Simulation summary

Q: What does r2SCAN+U give for V4O7F5 (space group P1)?
A: The effective mass of electrons at an angle of 22° to [01−1] is 1.7 m0, the m_e* at 17° from the (100) plane normal is 6.7 m0 and the effective mass of electrons at an angle of 18° to [011] is 38 m0.

Q: What does r2SCAN+rVV10 give for titanium nitride bromide (space group R-3m, rhombohedral) (-2% uniaxial strain along [11-20])?
A: The V/N is 16.0 Å³/atom.
In experiments on unstrained TiNBr (Pmmn), the volume is 18.26 Å³/atom (diffraction).